BaVS2O8 (No. 148), at 300 K | r2SCAN+U | frequency below which heat is carried in 100 nm grains (50%): 63 cm-1 | frequency below which heat is carried in 100 nm grains (90%): 181 cm-1
TiYSi (No. 129) | r²SCAN | field gradient Vzz (Si): 0.53 ×10²¹ V/m² | field gradient's asymmetry (Si): 0.00
RbRuHCl6 (P-1) | r2SCAN+rVV10 | electron mass (at 8° from [10−1]): 4.1 m_e | electron mass (at 10° from the normal to the ac plane): 14 m_e | electron mass (at 6° from [101]): 49 m_e
NiCoMg (No. 38) | r²SCAN | density: 6.03 g/cm³ | energy above competing phases: 27 meV/atom | cohesive energy: 3.77 eV/atom | states at Fermi level: 0.62 per eV per atom
Zr6WPd (I4/mmm) | r2SCAN+D3(BJ)-ATM | density of states within about 0.2 eV of the Fermi level: 1.106 states/eV per atom
Ni2W3Ta (No. 42) | GGA-PBEsol | volume: 14 Å³/atom
tetragonal CuBSe2(101)/cubic PbTiO3(110) | r2SCAN+rVV10 | shortest distance across: 1.31 Å
InCrF6 (R-3), (10-14) surface, ending in F over F and InCrF2, from the bulk band edges | r2SCAN+U | surface ionization energy: 9.0 eV
YAsO2F2 (No. 115) | LDA | mean electron effective mass: 0.74 m_e
HfFeCsS3 (No. 2) | r²SCAN | energy above hull: 23 meV/atom | cohesive energy: 4.86 eV/atom | density: 5.18 g/cm³ | formation energy with spin-orbit coupling: -1.429 eV/atom
zinc blende indium phosphide (No. 216), (100) face | r2SCAN+rVV10 | surface energy: 1.1 J/m2; vs measured: InP (F-43m): surface energy 0.86 J/m² ((110) face, fracture surface energy)
ordered CaMgGe0.5Si0.5 (No. 99), Ca monovacancy (V(Ca)), site 1a at 0 0 0, in the growth that favours it most | r2SCAN with HSE06 band edges | formation energy with Fermi level at valence band top (charge 0): 1.48 eV | formation energy with Fermi level at valence band top (charge -1): 1.49 eV | formation energy with Fermi level at valence band top (charge -2): 1.54 eV
PaCr2AgO8 (No. 119) | r²SCAN | bulk over shear modulus: 4.19 | longitudinal sound speed: 5.62 km/s | transverse sound speed: 2.39 km/s | mean sound speed: 2.71 km/s | Debye temperature: 340 K | minimum lattice thermal conductivity: 1.0 W/(m K)
α-sodium metavanadate (No. 15) | vdW-DF2 | calculated least direct gap: 3.01 eV; vs measured: band gap 3.1 eV (powder, 295 K, diffuse reflectance)
AlK2H5 (No. 123) | HSE12 (remark: without LO-TO splitting) | highest zone-center phonon frequency: 1530 cm-1
Al5C3N (No. 194), holes | HSE06 + SOC | Seebeck coefficient at 300 K (doping 1e+21 per cm³): 84 μV/K
GaAuPd2 (No. 123) | r²SCAN | resistivity times mean free path along worst axis: 47.1 ×10⁻¹⁶ Ω m²
SnTi4N2Se (No. 187) | r²SCAN | mean Bader charge (Ti): 1.49 e | mean Bader charge (Sn): -0.91 e | mean Bader charge (N): -1.94 e | mean Bader charge (Se): -1.18 e
CaPdTe (P63/mmc), at 300 K | r²SCAN | frequency below which heat is carried (50%): 39 cm-1 | frequency below which heat is carried (90%): 109 cm-1
PdMgLa (No. 189) | r²SCAN | superconducting gap: 0.20 meV | gap spread: 23 % | London penetration depth: 81 nm | coherence length: 230 nm | Sommerfeld coefficient with phonon enhancement: 8.3 mJ/(K² mol of formula units) | states of both spins at Fermi level: 0.75 per eV per atom
Ta2O3N (No. 224) | r²SCAN | net magnetic moment: 0.2 μB/atom
Al2InNAs2 (No. 119), neutral As monovacancy (V(As)), 30-atom cell | CAM-B3LYP | calculated widest gap near the Fermi level: 2.837 eV | calculated gap between filled and empty levels: 2.837 eV | net spin moment of the cell: 1 μB | largest spin moment on one atom: 0.050 μB
Cu2Ba2S3 (No. 12) | HSE06 + SOC | undoped Seebeck coefficient (900 K): -487 μV/K
Sn3Ag2Ba (No. 191) | HSE06 | elastic constant C33: 103.7 GPa | elastic constant C44: 11.15 GPa | Poisson's ratio (Hill average): 0.326 | longitudinal speed of sound in a polycrystal: 3.277 km/s | transverse speed of sound in a polycrystal: 1.666 km/s | elastic Debye temperature: 185.1 K